1. titanium(II) selenide (TiSe) (P-6m2, #187): PBEsol volume 16.5 Å³/atom; vs measured: TiSe (P63/mmc): volume = 17.06 Å³/atom (diffraction)
2. CdHg2Se2Te (Imm2, #44): HSE06 volume 31.2 Å³/atom